Calculated properties

| crystal | space group | case | experiment | functional | remark | result |
|---|---|---|---|---|---|---|
| glassy Ga₄₀O₆₀ (at.%) | - | Hf incorporated on the Ga site, arithmetic mean over sites | - | DFT-r2SCAN | the same calculation in HSE06 failed its lab check; a learned potential made the glass | transition level (-/+) above E_v 2.95 eV |
| Ga3AlAs3N | Pmm2 | - | - | DFT-r2SCAN | - | density of states within about 0.2 eV of the Fermi energy 0.021 states/eV per atom |
| tetragonal Pb1 S2 Sr1 | P4/mmm, No. 123 | - | - | r2SCAN + SOC | - | valence-band spin-splitting energy 0.00 meV; spin-splitting coefficient α_VB 0.00 eV Å; conduction-band spin splitting Δ_c 0.00 meV; conduction-band spin-splitting constant α 0.00 eV Å |
| Ca3ZnMnO6 | R-3c | - | - | r2SCAN+U | - | magnitude of the Zn quadrupole coupling constant 12.4 MHz; highest Zn NQR frequency 3.72 MHz; manganese electric field gradient (V_zz) -0.045 ×10²¹ V/m²; η_Q(Mn) 0.00; magnitude of the Mn quadrupole coupling constant 0.359 MHz; highest Mn NQR frequency 0.108 MHz |
| tetragonal Ca2 Mg1 Rh4 Sb3 | P4̄m2, No. 115 | - | - | DFT-r2SCAN | - | mean Bader charge on calcium atoms 1.44 e; mean Bader charge on magnesium atoms 1.54 e; mean Bader charge on rhodium atoms -1.03 e; mean Bader charge on antimony atoms -0.10 e |
| Zn4Se3S | R3m | Se vacancy, site 3a at 0 0 0.81 | - | DFT-HSE06 | further charges may be stable | transition level (0/2+) above E_v 1.34 eV; transition level (0/2+) below E_c 1.13 eV; transition level (2-/0) above E_v 2.40 eV; transition level (2-/0) below E_c 0.07 eV |
| glassy La₄₀O₆₀ (at.%) | - | electrons trapped by the film itself, arithmetic mean over sites | - | DFT-HSE06 | this method missed its lab check; a learned potential made the glass; only 2 of 6 sites gave a value | vertical defect level above E_v, charge state -1 to -2 4.87 eV; E_C − E_t, vertical transition -1 → -2 -0.19 eV |
| orthorhombic hafnium dioxide | Pca2₁, No. 29 | Al incorporated on the Hf sublattice | - | DD-RSH-CAM | further charges may be stable | transition level (-/+) above E_v 2.03 eV; transition level (-/+) below E_c 5.15 eV |
| orthorhombic Au2 O7 Te2 | Pba2, No. 32 | - | - | r2SCAN+rVV10 | - | B/G 2.16; longitudinal sound velocity v_L 3.00 km/s; transverse acoustic velocity 1.61 km/s; Debye-averaged speed of sound 1.79 km/s; T_Debye 218 K; glass limit of κ_lat 0.58 W/m-K |
| monoclinic Ba1 O8 Te3 | C2/c, No. 15 | - | - | DFT-r2SCAN | - | CBM effective mass 0.75 m_0 |
| Sb3As | R-3m | - | - | optB88-vdW | - | average volume per atom 32 Å³/atom |
| rhombohedral O12 Pu1 Rb2 U3 | R3̄m, No. 166 | - | - | DFT-HSE06 | - | calculated E_g (direct) 3.30 eV |
| trigonal Ag2 La1 Sb2 Zr1 | P3̄m1, No. 164 | - | - | r2SCAN+SOC | - | E_form -0.5 eV atom⁻¹ |
| monoclinic Ba2 O21 Se2 Ta6 | C2/m, No. 12 | - | - | DFT-r2SCAN | - | Fröhlich α (holes) 5.41; mean energy of the longitudinal polar phonons 73 meV |
| Zr6CoAu2 | P-62m | - | - | DFT-r2SCAN | - | worst-axis resistivity scaling figure of merit ρ_0 × λ 21.1 ×10⁻¹⁶ Ω m² |
| monoclinic Br3 C2 Ce2 I2 Sm2 | C2/m, No. 12 | - | - | r2SCAN+rVV10 | - | local magnetic moment on Ce excluding the Sm 4f moments 0.99 μ_B |
| tetragonal Ba1 Nb2 O7 Rb2(001) surface | I4/mmm, No. 139 | - | - | DFT-r2SCAN | - | surface energy per unit area 0.2 J m⁻² |
| rhombohedral Fe2 Ni3 O24 P6 V1 | R3, No. 146 | - | - | r2SCAN+U | - | E_form -2.1 eV atom⁻¹ |
| rhombohedral ordered Sn₀.₂Si₀.₃Ge₀.₅ | R3m, No. 160 | - | - | PET-OMAD-S (machine-learned potential) | - | average volume per atom 24 Å³/atom |
| Ba(110) on Al-ended LiAlO2(101) (γ-LiAlO2 structure) | - | - | - | r2SCAN+rVV10 | - | interface spacing 1.38 Å |
| orthorhombic Ga5 In1 Si2 Sr4 | Imm2, No. 44 | - | - | DFT-r2SCAN | - | E_form -0.5 eV atom⁻¹ |
| F-43m GaN(110) on Pbcn CaB2O4(101) | - | - | - | r2SCAN+rVV10 | - | W_sep 1.56 J m⁻²; shortest film–substrate distance 1.54 Å; interface dipole (ID) 0.63 eV |
| C7H10N2O2 | P-1 | - | - | r2SCAN+rVV10 shifted to the HSE06 gap | - | RI (long-wavelength limit) 1.71; optical permittivity ε_opt 2.92; index of refraction at 589 nm 1.75; long-wavelength Δn 0.379; Δn(589 nm) 0.430; Abbe number 27 |
| orthorhombic Bi1 Ru2 Y6 | Immm, No. 71 | - | - | DFT-r2SCAN | - | E_form -0.5 eV atom⁻¹ |
| tetragonal Ni1 Pt4 Rh5 | P4/mmm, No. 123 | - | - | DFT-r2SCAN | - | B_0 256 GPa |
| hexagonal C1 F1 K1 O3 Zn1 | P6̄c2, No. 188 | holes | - | HSE06 + SOC | - | S (600 K, doping 1e+18 cm⁻³) 836 μV K⁻¹; S (600 K, doping 1e+19 cm⁻³) 638 μV K⁻¹; S (600 K, doping 1e+20 cm⁻³) 440 μV K⁻¹; S (600 K, doping 1e+21 cm⁻³) 246 μV K⁻¹ |
| monoclinic lanthanum nickel manganite | - | - | - | r2SCAN+U | - | density of states effective mass for electrons 1.1 m_0; effective density of states in the conduction band at 300 K 2.9e+19 per cm³; energy offset of the next same-spin conduction band 0.00 eV; energy of the opposite-spin conduction band minimum above the CBM 1.04 eV; hole effective mass 1.0 m_0; effective hole mass for density of states calculations 1.5 m_0 |
| orthorhombic Ba1 Fe2 Se3 | Pnma, No. 62 | - | ordered moment 2.8 μB (orthorhombic Pnma, powder, for Fe, neutron scattering) | r2SCAN+rVV10 | - | m_spin(Fe) 3.18 μ_B |
| hexagonal Bi4 Ca1 O13 Si3 | P6₃, No. 173 | - | - | DFT-r2SCAN | - | u_rms,∥c(Ca, 298 K) 0.078 Å; square root of the mean-square displacement (MSD) of Ca along an axis normal to c at 298 K 0.115 Å; u_rms,∥c(Bi, 298 K) 0.081 Å; square root of the mean-square displacement (MSD) of Bi along an axis normal to c at 298 K 0.086 Å; u_rms,∥c(Si, 298 K) 0.078 Å; square root of the mean-square displacement (MSD) of Si along an axis normal to c at 298 K 0.072 Å |
| monoclinic Cr5 Se8(100) surface | C2/m, No. 12 | half a layer of Cr termination above Se | - | DFT-r2SCAN | - | work function φ 4.7 eV |
| tetragonal Ca3 Cl2 Cu2 O4 | I4/mmm, No. 139 | calculated at 300 K | - | DFT-r2SCAN | - | a-axis lattice thermal conductivity of a single 100 nm grain 4.3 W/m-K; lattice thermal conductivity κ_L of an individual 100 nm crystallite along the b axis 4.3 W/m-K; lattice contribution to the thermal conductivity along c within one grain of size 100 nm 1.1 W/m-K |
| tetragonal Ag1 Ga1 Mn2 Se4 | I4̄2m, No. 121 | at the lattice parameters of AgCd₂GaSe₄ | - | PET-OMat-S+D3(BJ) (machine-learned potential) | - | lowest Γ-point phonon frequency excluding acoustic modes (imaginary reported as negative) 47.17 cm⁻¹ |